r²SCAN run on strontium palladium tin silicide SrPdSnSi2 (space group I4mm) finished: orbital-resolved DOS at E_F for Sr 4d (eV⁻¹ per Sr atom) = 0.18, orbital-resolved DOS at E_F for Pd 4d (eV⁻¹ per Pd atom) = 0.19, orbital-resolved DOS at E_F for Sn 5s (eV⁻¹ per Sn atom) = 0.033, orbital-resolved DOS at E_F for Sn 5p (eV⁻¹ per Sn atom) = 0.32, orbital-resolved DOS at E_F for Si 3p (eV⁻¹ per Si atom) = 0.34
r2SCAN+rVV10 run on Tl4GeS4 (space group Cc) finished: electric field gradient V_zz at Ge = -0.78 ×10²¹ V/m², Ge-site field-gradient asymmetry parameter = 0.89, magnitude of C_Q(Ge) = 3.69 MHz, highest NQR transition frequency for Ge = 0.573 MHz
r2SCAN with HSE06 band edges run on Sn2Ag3Si3P6 (space group I-43m), Sn monovacancy (V_Sn), growth conditions giving the lowest defect formation energy (remark: further charges may be stable) finished: ΔH_f (E_F = E_VBM + E_g/2) = 0.18 eV
r²SCAN run on Zr-Rh-Zn compound ZrRhZn2 (space group Pmmn) finished: ω_p = 4.08 eV, rms electron group velocity at E_F = 5.07 ×10⁵ m/s, ρ_0 × λ = 15.9 ×10⁻¹⁶ Ω m², minimum plasma frequency = 3.63 eV, largest principal plasma frequency = 4.52 eV, resistivity–mean free path product along the best axis = 15.0 ×10⁻¹⁶ Ω m²
r²SCAN run on LiThNS (space group P4/nmm) finished: electric field gradient V_zz at Li = 0.007 ×10²¹ V/m², Li-site field-gradient asymmetry parameter = 0.00, magnitude of C_Q(Li) = 0.0068 MHz, highest NQR transition frequency for Li = 0.0034 MHz, electric field gradient V_zz at Th = 35.1 ×10²¹ V/m², Th-site field-gradient asymmetry parameter = 0.00
HSE run on sodium gallium arsenide NaGaAs (space group C2/m), +3.38% [001]/[010] shear strain finished: theoretical band gap = 0.63 eV
r2SCAN with HSE06 band edges run on cadmium zinc selenide CdZn4Se5 (space group R3m), N dopant on a Se site (N_Se), Wyckoff position 3a (0, 0, 0.64) (remark: further charges may be stable) finished: transition level ε(−1/0) measured from the VBM = 0.49 eV, transition level ε(−1/0) measured down from the CBM = 1.42 eV
r²SCAN run on Cu-Ag-In compound Cu2Ag8In (space group C2/m) finished: d_NN(Cu–Ag) = 2.68 Å, shortest Ag–Ag distance = 2.79 Å, d_NN(Ag–In) = 2.86 Å
r²SCAN run on 2H-NbLiS2 (space group P63/mmc), temp. 300 K finished: median v_g of heat-carrying phonons along the κ_max direction = 2.9 km/s, median lifetime of heat-carrying phonons along the direction of highest thermal conductivity = 12 ps
LDA run on Sc-Ga compound ScGa2 (space group P6/mmm) finished: theoretical band gap = 0.00 eV
r2SCAN+rVV10 run on calcium hafnium selenide Ca2HfSe4 (space group Pbam) finished: E_above_hull = 53 meV atom⁻¹, E_coh per atom = 5.08 eV atom⁻¹, crystal density = 5.35 g cm⁻³, heat of formation with spin-orbit effects included = -1.943 eV atom⁻¹
r2SCAN+rVV10 run on C10H8N4I4 (space group P-1) finished: C 2p PDOS per atom integrated over occupied states = 2.7, VBM-referenced center of mass of the occupied C 2p partial DOS = -5.64 eV, H 1s PDOS per atom integrated over occupied states = 0.7, VBM-referenced center of mass of the occupied H 1s partial DOS = -6.49 eV, N 2p PDOS per atom integrated over occupied states = 3.3, VBM-referenced center of mass of the occupied N 2p partial DOS = -5.06 eV
r²SCAN run on SrCd (space group Pm-3m), (211) surface finished: E_surf = 0.63 J/m2
r2SCAN+rVV10 run on HfSiO4(110)/CrN(100) junction finished: W_sep = 1.10 J/m2, minimum distance across the interface d_min = 1.90 Å, interface dipole barrier = 1.06 eV
r2SCAN+U+rVV10 run on potassium copper chloride KCuCl4 (space group I4/mcm) finished: theoretical E_g^dir = 0.49 eV
GW (G0W0@HSE06) run on B2PSb (space group R3m) finished: theoretical band gap = 1.04 eV
r²SCAN run on V-Cr-Co compound V6CrCo (space group Cmmm) finished: elastic tensor component C11 = 352 GPa, elastic tensor component C12 = 124 GPa, elastic tensor component C13 = 123 GPa, elastic tensor component C22 = 254 GPa, elastic tensor component C23 = 208 GPa, elastic tensor component C33 = 279 GPa
r2SCAN+U+rVV10 run on K2VCl4F (space group P4/mmm) finished: volume per atom = 24.9 A^3/atom
r²SCAN run on magnesium molybdenum nitride Mg3MoN3 (space group Cmcm) finished: average phonon frequency ⟨ω⟩ = 364 cm^-1, Debye temperature θ_D from the average phonon frequency = 698 K, max. phononic bandgap width = 46 cm^-1, zero-point energy (ZPE) = 67.6 meV atom⁻¹, specific isochoric heat capacity c_v at T = 298 K = 0.634 J g⁻¹ K⁻¹
r2SCAN+rVV10 run on thallium manganese chromium telluride Tl3Mn2CrTe6 (space group C2/m) finished: magnetic moment per atom = 0.95 Bohr magnetons per atom
r2SCAN + spin-orbit coupling run on Fe-Ni-Rh compound Fe2Ni9Rh (space group P4/mmm) finished: magnetocrystalline anisotropy energy per unit volume = -1.34 MJ/m³, magnetocrystalline energy = -0.10 meV per magnetic atom, μ₀M_spin = 1.22 T
r²SCAN run on V-Au-Al compound V2AuAl (space group I4/mmm) finished: bulk modulus B_0 = 183 GPa
r²SCAN run on TlTe2O6 (space group Fd-3m) finished: imaginary part of the interband dielectric function at 3 eV = 0.16, imaginary part of the interband dielectric function at 5 eV = 2.0
r2SCAN+rVV10 run on Sr5Te4Se (space group I4/mmm), temp. 600 K finished: κ_lat (a axis) = 3.2 W/(m K), lattice thermal conductivity κ_l in the b direction = 3.2 W/(m K), lattice thermal conductivity κ_l in the c direction = 2.3 W/(m K)
MACE-MPA-0 (machine-learned potential) run on Ti-Nb-Au compound TiNbAu (space group P4/nmm), uniaxial ε_[100] = +2.4%, ε_⊥ = 0 finished: lowest zone-center optical phonon frequency (negative if imaginary) = 72.42 cm^-1
GGA-PBEsol run on PbO2 (space group Pnnm), at 3 GPa finished: lowest zone-center optical phonon frequency (negative if imaginary) = 86.70 cm^-1
PET-OMat-S (machine-learned potential) run on Ti-Nb-Ta-Mo compound TiNbTa8Mo2 (space group P-1) finished: VRH shear modulus G = 46.15 GPa, E_VRH = 127.8 GPa, ω_max(Γ) of the simulation cell = 208.6 cm^-1, ΔH_mix relative to NbTa4Mo (C2/m) and TiTa4Mo (C2/m) = 0.760 meV atom⁻¹, Poisson's ratio ν_H in the Hill approximation = 0.385, polycrystalline P-wave velocity = 4.215 km/s
revPBE+D3 run on monoclinic Al2SrO4 finished: volume per atom = 13.8 A^3/atom [observed: volume = 13.71 Å³/atom (diffraction)]
r²SCAN run on Ce-Ga compound CeGa2 (space group P6/mmm) finished: magnetic moment per atom = 0.35 Bohr magnetons per atom [observed: saturation moment per atom = 0.4667 μB]
r2SCAN+rVV10 run on strontium rhodium arsenide Sr2RhAs2 (space group C2/m) finished: DOS at E_F = 0.53 per eV per atom
r2SCAN+rVV10 run on Rb3Y2PuTe6 (space group C2/m) finished: hole effective mass along [010] = 2.1 m0, m_h at 5° to [100] = 4.6 m0, m* of holes at 5° from the normal to (001) = 24 m0
r2SCAN + spin-orbit coupling run on magnesium osmium boride MgOs3B4 (space group Cmcm) (remark: The undoped crystal's own electrons and holes change the coefficient by 10 μV/K or more up to 10²¹ per cm³ at 300 K, up to 10²¹ at 600 K and up to 10²¹ at 900 K, and the second set's often at heavier doping and lower temperature too. Those values, of which some even have their sign reversed, hang on the overlap, and on giving electrons and holes the same relaxation time. r2SCAN can close a real gap. HSE06 gives these bands no gap) finished: Seebeck coefficient α at 300 K without doping = 1 uV/K, Seebeck coefficient α at 600 K without doping = 0 uV/K